Calculations on monoclinic Y2Ag2US6 (yttrium silver uranium sulfide) [C2/m, #12] with r2SCAN yield an energy above hull of 18 meV/atom, a cohesive energy of 5.00 eV/atom, a density of 4.95 g/cm³ and a formation energy with spin-orbit coupling of -1.616 eV/atom.
Calculations on BaSn2Te4 [I422] with r2SCAN+rVV10 yield a nearest neighbours (Sn–Te) of 2.92 Å and a nearest neighbours (Ba–Te) of 3.59 Å.
Calculations on nitrogen at the selenium position (N$_{Se}$) in stannite copper cadmium germanium selenide [I-42m, no. 121] with DD-RSH-CAM yield a transition level above valence band (0/-1) of 0.70 eV and a transition level below conduction band (0/-1) of 0.50 eV.
With HSE06, we obtain for Si on N's site in CaCN2 [R-3m] (remark: further charges may be stable) a transition level above valence band (+3/+1) of 1.63 eV, a transition level below conduction band (+3/+1) of 3.19 eV, a transition level above valence band (+1/0) of 2.09 eV, a transition level below conduction band (+1/0) of 2.73 eV, a transition level above valence band (0/-1) of 2.69 eV and a transition level below conduction band (0/-1) of 2.13 eV.
With r2SCAN+U, we obtain for NiV$_{2}$O$_{6}$ (nickel metavanadate) [C2/c, no. 15] a magnetic moment of 0.22 μB/atom.
With r2SCAN, we obtain for ZrCu$_{2}$P$_{2}$ [P-3m1, no. 164] a vibrational free energy (50 K) of 39 meV/atom, a vibrational free energy (100 K) of 37 meV/atom, a vibrational free energy (200 K) of 22 meV/atom, a vibrational free energy (298 K) of -4 meV/atom, a vibrational free energy (600 K) of -122 meV/atom and a vibrational free energy (1000 K) of -337 meV/atom.
With PET-OMat-S (machine-learned potential), we obtain for MgCd$_{3}$STe$_{3}$ [Amm2, no. 38] a volume of 33.2 Å³/atom.
Calculations on Si$_{4}$As$_{3}$NO$_{2}$ [P1, no. 1] with SevenNet-0 (machine-learned potential) yield an elastic Debye temperature of 286.5 K.
Calculations on La$_{2}$Hf$_{2}$O$_{5}$S$_{2}$ [I4/mmm, no. 139] with r2SCAN yield a calculated Kane energy of the transition across the least direct gap of 0.00 eV.
With r2SCAN+U, we obtain for SrCoPoO$_{5}$ [C2/c, no. 15] an energy above hull of 73 meV/atom, a density of 6.11 g/cm³ and a formation energy with spin-orbit coupling of -1.534 eV/atom.
Calculations on Fe$_{2}$AlB$_{2}$ [P4/mbm, no. 127] with r2SCAN + spin-orbit coupling yield a magnetic anisotropy constant of -2.15 MJ/m³, a magnetic anisotropy energy of -0.29 meV per magnetic atom and a spin magnetisation of 0.79 T. When Fe2AlB2 (orthorhombic Fe2AlB2 type, Cmmm) is measured, the saturation moment per atom is 0.5 μB (powder, SQUID magnetometry).
Calculations on Pbam Ru5Si3(100) on Fm-3m Na2Se(111) with r2SCAN+rVV10 (remark: this method failed a lab check: work of separation) yield a work of separation of 0.938 J/m².